DFT results

r2SCAN+rVV10 predicts that Cl6InPu2 (space group P-31m, no. 162) has a computed min. direct gap of 0.29 eV and a computed E_g (with SOC) of 0.28 eV.

DFT-r2SCAN predicts that AuNScZr2 (space group P4/mmm, no. 123) has a shear modulus μ of 98.6 GPa, a Young modulus of 245 GPa, a Poisson's ratio σ of 0.24, a D_calc of 8.44 g/cm3, a bulk modulus B of 158 GPa and a universal elastic anisotropy index of 0.15.

r2SCAN+rVV10 gives O5PtSe (space group C2/c, no. 15) a formation energy per atom of -0.5 eV per atom.

r2SCAN shifted to the HSE06 gap gives O7Y2Zr2 (space group P2_1, no. 4) a refractive index for 589 nm light polarised at an angle of 36° to the a-axis of 2.02, a refractive index at 589 nm at 44° to the c axis of 2.02 and an index of refraction along b at a wavelength of 589 nm of 2.08.

r2SCAN with HSE06's shift gives amorphous Sb41Te32Se27 (at.%) (remark: a learned potential made the glass; this method failed a lab check: Tauc gap, between like materials) a computed optical gap E_opt from Tauc extrapolation of 0.915 eV.

DFT-r2SCAN predicts that ordered CaMg1.5Zn0.5 (space group R-3m, no. 166) has an interband imaginary permittivity ε″ at 3 eV of 4.5 and an interband imaginary permittivity ε″ at 5 eV of 3.1.

DFT-r2SCAN predicts that MoRu5Sc4 (space group P4/mmm, no. 123) has a Drude plasma energy ħΩ_p of 4.87 eV, a root mean square (RMS) electron velocity on the Fermi surface of 5.06 ×10⁵ m/s, a λ × ρ_0 of 12.0 ×10⁻¹⁶ Ω m², a smallest principal plasma frequency of 2.49 eV, a largest principal plasma frequency of 5.70 eV and a product of resistivity and electron mean free path along the most favourable axis of 9.05 ×10⁻¹⁶ Ω m².

DFT-r2SCAN predicts that Ga3InTi5 (space group P6_3/mcm, no. 193) has a second-order elastic constant C11 of 196 GPa, a second-order elastic constant C12 of 115 GPa, a second-order elastic constant C13 of 51.1 GPa, a second-order elastic constant C33 of 245 GPa and a second-order elastic constant C44 of 59.7 GPa.

r2SCAN shifted to the HSE06 gap gives inverse spinel MgGa2O4 (space group Imma) a long-wavelength limit of the optical refractive index n_∞ of 1.82, a high-frequency dielectric constant of 3.32, a refractive index at a wavelength of 589 nm of 1.85, a zero-frequency electronic birefringence Δn(0) of 0.007, an optical birefringence at 589 nm of 0.007 and an Abbe's number of 46. As measured, MgGa2O4 (spinel, Fd-3m) has a refractive index of 2 (single crystal, at 300 nm, ellipsometry).

DFT-r2SCAN gives Co2GaLa6 (space group Immm, no. 71) a L* (CIELAB colour) of 81, a color coordinate a* of 1, a b* coordinate in CIELAB colour space of 0.00 and a chroma in the CIE L*a*b* colour space of 1.

r2SCAN+rVV10 predicts that K3S3Ti (space group C2/m, no. 12) has a formation energy per atom of -1.5 eV per atom.

r2SCAN+rVV10 predicts that Br4InNp (space group C2/c, no. 15) has a distance to the convex hull of 76 meV/atom, a cohesive energy of 3.72 eV per atom, a D_calc of 5.18 g/cm3 and a DFT+SOC formation energy of -1.432 eV per atom.

r2SCAN+rVV10 predicts that C24H16CuF6O4 (space group P-1, no. 2) has an effective hole mass along a direction 14° from the a axis of 17 mₑ.

DFT-r2SCAN gives AuZr2 (space group I4/mmm, no. 139) a volume per atom of 21 Å³ per atom. Measurements on AuZr2 (I4/mmm) find a volume of 20.52 Å³/atom (diffraction).

DFT-r2SCAN gives AlBa2Cu2 (space group Immm, no. 71) a λ_dip (reflectance) of 400 nm and a R_min at the reflectivity dip of 41 %.

PBEsol+D3 gives Pb_Ge in GeInO3 (space group P-31m, no. 162) (1 of 6 replaced) (remark: doubtful: it includes the strain energy of another functional's geometry) a substitution energy E_sub of 2.1 eV.

DFT-r2SCAN gives YCo2Ga (space group Pmma) a D_calc of 6.96 g/cm3, an E_compound − E_competing phases of 38 meV/atom, a cohesive energy of 4.45 eV per atom and a DOS(E_F) of 0.62 per eV per atom.

r2SCAN+D3(BJ)-ATM predicts that Bi2STeCl2 (space group P3m1) has a minimum optical phonon frequency ω_min at the Γ point (imaginary modes negative) of 19.32 cm-1, a mean clamped-ion dielectric constant of 7.349 and a static refractive index n(0) averaged over directions of 2.711.

r2SCAN+rVV10 predicts that amorphous (ZnO)0.642(Ga2O3)0.235(SiO2)0.123 (remark: a learned potential made the glass; this method failed its lab check; its conductivities tend to be low) has a thermal conductivity at 300 K from Allen-Feldman theory of 0.748 W/m·K and a thermal diffusivity α at 300 K of 0.290 mm²/s.

DFT-r2SCAN gives Ca2O7Os2 (space group C2, no. 5) a shear modulus μ of 87.7 GPa, a Young modulus of 224 GPa, a Poisson's ratio σ of 0.28, a D_calc of 7.03 g/cm3, a bulk modulus B of 165 GPa and a universal elastic anisotropy index of 0.23.

DFT-r2SCAN gives OSe2VY (space group C2/m, no. 12) a d ln M/d ln V of 0.20 and a bulk modulus B of 78.8 GPa.

DFT-HSE06 gives the C_N–Li_Ga center in wurtzite GaN (space group P6_3mc, no. 186) (remark: C_N–Li_Ga can rearrange into a lower defect) a total magnetic moment in charge state +1 of 0 Bohr magnetons and a total magnetic moment in charge state -2 of 1 Bohr magnetons.

OFR2 predicts that AgCl6Sn2Tl (space group P1, no. 1) has a computed largest energy gap near the Fermi level of 2.644 eV and a computed E_LUMO − E_HOMO of 2.644 eV.

AM05 gives C3H9Br2IS (space group C2/c, no. 15) (remark: doubtful) a hole conductivity effective mass (directional harmonic mean) of 3.883 mₑ.